First-principles data

orthorhombic ZrTaGa intermetallic (No. 69); r2SCAN meta-GGA; formation enthalpy -0.43 eV/atom
monoclinic cesium scandium plutonium bromide CsScPuBr6 (No. 5); r2SCAN+rVV10; splitting between the top valence band and the next same-spin band 0.00 eV
monoclinic CeCm3(PO4)4 (No. 8); r2SCAN+U; Cm 5f orbital occupancy per atom 7.1; centre of the filled Cm 5f band with respect to the valence band maximum -2.79 eV; number of electrons in occupied 3p states per P atom 1.0; occupied P 3p band center relative to the valence band maximum -7.77 eV; number of electrons in occupied 2p states per O atom 4.9; occupied O 2p band center relative to the valence band maximum -5.36 eV
orthorhombic scandium manganese carbide Sc3MnC3 (No. 63); r2SCAN meta-GGA; calculated density 4.07 g cm⁻³; decomposition energy (negative if stable) 25 meV per atom; cohesive energy Ec 5.97 eV/atom; electronic density of states at the Fermi level N(EF) 0.56 per eV per atom
monoclinic C4H7I2NS2 (No. 9); r2SCAN+rVV10; volume per atom 14.7 Å³/atom [experiment: volume = 15.58 Å³/atom (293 K, diffraction)]
tetragonal strontium silver zinc silicide Sr2AgZn3Si4 (No. 115); r2SCAN meta-GGA; Vzz at the Sr nucleus 1.83 ×10²¹ V/m²; Sr-site field-gradient asymmetry parameter 0.57; modulus of the strontium nuclear quadrupole coupling e²Qq/h 13.5 MHz; highest zero-field quadrupole resonance frequency of the Sr nuclei 2.19 MHz; Vzz at the Ag nucleus -3.22 ×10²¹ V/m²; Ag-site field-gradient asymmetry parameter 0.00
monoclinic La3MnGa3 intermetallic (No. 12); r2SCAN meta-GGA; elastic tensor component C11 68.7 GPa; elastic tensor component C12 45.1 GPa; elastic tensor component C13 36.4 GPa; elastic tensor component C22 98.4 GPa; elastic tensor component C23 22.1 GPa; elastic tensor component C33 87.7 GPa
SeO2 (Pmc21), +1% uniaxial strain along [010]; r2SCAN+D3(BJ); calculated min. direct gap 4.411 eV
SrCr(PO4)2 (C2/m); r2SCAN+U; mean Sr Bader volume 17.5 Å³; mean Cr Bader volume 6.7 Å³; mean P Bader volume 2.8 Å³; mean O Bader volume 14.8 Å³
C15 Laves phase Pd2Ba (No. 227); OFR2; volume per atom 20.8 Å³/atom
cubic beryllium cadmium sulfide Be3CdS4 (No. 215); DFT (PBEsol); volume per atom 16.6 Å³/atom
hexagonal VZn3 intermetallic (No. 194); AM05; density of states within about 0.2 eV of the Fermi energy 0.653 states/eV per atom; largest atomic spin magnetic moment 0.530 μB
Hg2W3MoSe6S2 (P-3m1); HSE06 hybrid DFT; calculated band gap 0.63 eV
hcp Ar (No. 194); rVV10; volume per atom 34.6 Å³/atom
orthorhombic Sm3Ru intermetallic (No. 62); r2SCAN meta-GGA; average imaginary part of the interband relative permittivity (800–2500 nm) 42
orthorhombic strontium vanadium oxide SrV2O5 (No. 59); r2SCAN+U; total magnetic moment per atom 0.00 μ_B/atom
La3BO3N2 (Pnma), C on N's site, site 4c at 0.24 0.25 0.3, in the growth that favours it most; r2SCAN with HSE06 band edges; E_f(q = 0, EF = E_VBM) 1.67 eV; E_f(q = -1, EF = E_VBM) 3.23 eV
Hg2CdZnS4 (I-42m), holes; r2SCAN + SOC (remark: The undoped crystal's own electrons and holes change the coefficient by 10 μV/K or more up to 10¹⁸ per cm³ at 900 K, and the second set's often at heavier doping and lower temperature too. Those values hang on the gap, and on giving electrons and holes the same relaxation time. r2SCAN usually makes a gap too narrow. HSE06 gives these bands a gap of 1.38 eV); max. power factor/τ (Seebeck magnitude ≥ 100 μV/K, T = 300 K) 13 ×10¹⁰ W/(m K² s)
Cs5Y6CuSe6S6 (P321); r2SCAN+rVV10; shear modulus 20 GPa; Young's modulus (Y) 50 GPa
tetragonal La2PtCu4Ga3 intermetallic (No. 115); r2SCAN meta-GGA; unscreened plasma frequency 4.50 eV; vF,rms 5.15 ×10⁵ m/s; ρ0λ product 13.3 ×10⁻¹⁶ Ω m²; ħω_p,min 3.15 eV; largest intraband plasma frequency 5.04 eV; figure of merit ρλ along the optimal transport axis 10.8 ×10⁻¹⁶ Ω m²
SnGe (P-6m2), neutral Cu interstitial, 36-atom cell, Ge-rich; DFT-LDA (remark: doubtful: it includes the strain energy of another functional's geometry); formation energy 1.09 eV
orthorhombic osmium silicide Os2Si3 (No. 60), structure relaxed at the r²SCAN level; RPA; atomisation energy per atom 6.55 eV/atom
cubic ScPd intermetallic (No. 221); revTPSS; formation enthalpy -0.86 eV/atom [experiment: formation enthalpy = -179 kJ/mol]
Mo0.25Nb0.75 (No. 229), random-alloy phase; r2SCAN meta-GGA; average first-neighbour Nb–Nb interatomic distance 2.84 Å; average Nb–Mo bond length 2.80 Å; average first-neighbour Mo–Mo interatomic distance 2.78 Å
rhombohedral BiSbTe3 (No. 160), Te on the Sb site (TeSb); r2SCAN+rVV10 with HSE06 band edges; ZPL (h⁺ capture at q = 0) 0.45 eV; Franck–Condon relaxation energy on hole trapping by the 0 charge state 0.22 eV; mean phonon energy Eph for capture of a hole by the 0 charge state 9 meV; HR factor S, lower limit (h⁺ capture, charge state 0) 23.7; classical activation barrier to radiationless hole capture at a centre of charge 0 0.06 eV
orthorhombic niobium nickel boride Nb2NiB2 (No. 65); r2SCAN meta-GGA; modulus of the nickel nuclear quadrupole coupling e²Qq/h 13.9 MHz; highest zero-field quadrupole resonance frequency of the Ni nuclei 7.11 MHz; Vzz at the B nucleus 0.13 ×10²¹ V/m²; B-site field-gradient asymmetry parameter 0.67; modulus of the boron nuclear quadrupole coupling e²Qq/h 0.130 MHz; highest zero-field quadrupole resonance frequency of the B nuclei 0.070 MHz
orthorhombic Bi4O4I3Cl (No. 38); r2SCAN+rVV10; in-plane electron effective mass 0.25 m₀; electron density-of-states effective mass 0.58 m₀; NC (300 K) 1.1e+19 per cm³; gap to the next-higher conduction band 0.64 eV; hole mass 0.83 m₀; in-plane effective mass of holes 0.56 m₀
orthorhombic B3N3H6Cl6 (No. 62); r2SCAN+rVV10; number of electrons in occupied 3p states per Cl atom 5.3; occupied Cl 3p band center relative to the valence band maximum -1.51 eV
MgAl2SbAsSe4 (P3m1); vdW-DF3-opt2; calculated density 4.35 g cm⁻³; decomposition energy (negative if stable) 122 meV per atom
Sr2ZnAs2 (P-6m2); r2SCAN+rVV10; imaginary part of the interband dielectric function at 3 eV 8.2; imaginary part of the interband dielectric function at 5 eV 5.6
cubic BaCuAl intermetallic (No. 198); r2SCAN meta-GGA; Ba 5d PDOS at EF (states/eV/Ba atom) 0.31; Cu 3d PDOS at EF (states/eV/Cu atom) 0.029; Al 3p PDOS at EF (states/eV/Al atom) 0.26
trigonal MgSbAsO6 (No. 163); r2SCAN meta-GGA; minimum arsenic–oxygen bond distance d_min 1.84 Å; minimum antimony–oxygen bond distance d_min 1.98 Å; minimum magnesium–oxygen bond distance d_min 2.16 Å